Calculated properties

According to DFT (PBEsol), MgHg₃S₂Te₂ in #160 has a V/N of 29.0 Å³/atom. According to r2SCAN+rVV10, Sb2S3 in C2/m has a V/N of 25.6 Å³/atom. Measurements on Sb2S3 (Pnma) find a volume of 24.36 Å³/atom (diffraction).